| Element | Electron affinity (eV) |
|---|---|
| Tl | 0.32 |
| C | 1.26 |
| Cr | 0.68 |
| Pr | 0.11 |
| Br | 3.36 |
| As | 0.80 |